Calculations on Hg2Ge2PAs3 (space group C2) (+0.5% biaxial strain in the (001) plane) with r2SCAN yield a volume of 24.8 Å³ per atom.
With r2SCAN+rVV10, we obtain for Cu1 In3 P2 Se2 (space group P4̄m2, tetragonal) a volume of 24.9 Å³ per atom.
Experiment gives PdSi (Pnma) a volume of 14.65 Å³/atom (diffraction). With TM, we obtain for MnP-type PdSi (space group Pnma, orthorhombic) a volume of 14.5 Å³ per atom.
Calculations on Ge3 Ru2 Y3 (space group Cmcm, orthorhombic) with r2SCAN yield a volume of 20.1 Å³ per atom.
Calculations on ordered Cd₀.₂₅Zn₀.₇₅O (space group P3m1, trigonal) with r2SCAN yield a volume of 12.8 Å³ per atom.
With r2SCAN, we obtain for NbPd6Al (space group P4/mmm) a volume of 14.9 Å³ per atom.
With LDA, we obtain for As2 Cu2 Nb1 (space group P3̄m1, trigonal) a volume of 15.5 Å³ per atom.
With r2SCAN, we obtain for Au1 C2 K1 (space group P4/mmm, tetragonal) a volume of 23.5 Å³ per atom.